DFT results

Within HSE06 hybrid DFT, a Tl_Pb center in rock-salt PbS (1/16 substitution) is found to have a calculated width of the largest electronic gap close to EF of 0.232 eV and a calculated energy gap between occupied and unoccupied states of 0.000 eV. Experimentally, undoped PbS (galena, Fm-3m) has a band gap of 0.4 eV. Within r2SCAN meta-GGA, Be2HgMg2S5 (I-4m2, #119) (external pressure of 1.5 GPa) is found to have a lattice constant a of 3.715 Å, a c of 27.86 Å, a crystallographic density Dx of 3.692 g/cm3, a mean distance to the closest neighbouring atom of 2.266 Å and a mean bond length between the Be site and its 4 nearest neighbours of 2.160 Å. RhGa3O6 (Cm, #8) was studied in r2SCAN meta-GGA, where its net magnetic moment μ equals 0.0 μB/atom. Within r2SCAN+rVV10, Sb2SeS2 (Pnma, #62) is found to have a calculated bandgap energy of 0.5 eV. In the lab, Sb2SeS2 (alloy, Pnma) shows a band gap of 1.42 eV (film, optical transmission). Al3NbO6 (R-3) was studied in r2SCAN meta-GGA (remark: the magnetic order is undecided), where its net magnetic moment μ equals 0.0 μB/atom. RuMo3V4 (P4/mmm, #123) was studied in r2SCAN meta-GGA, where its unscreened plasma frequency equals 5.85 eV, its RMS Fermi velocity equals 6.15 ×10⁵ m/s, its bulk resistivity × electron mean free path equals 9.82 ×10⁻¹⁶ Ω m², its minimum unscreened plasma frequency equals 5.69 eV, its maximum Drude plasma frequency equals 6.16 eV and its product of resistivity and electron mean free path along the most favourable axis equals 9.19 ×10⁻¹⁶ Ω m². Sr2NiF6 (Pbca) was studied in r2SCAN+U+rVV10, where its net magnetic moment μ equals 0.0 μB/atom. Within r2SCAN+D3(BJ), As substituting for O in LaYO3 (P-6m2) (1 in 18) is found to have an energy of substitution of 7.2 eV.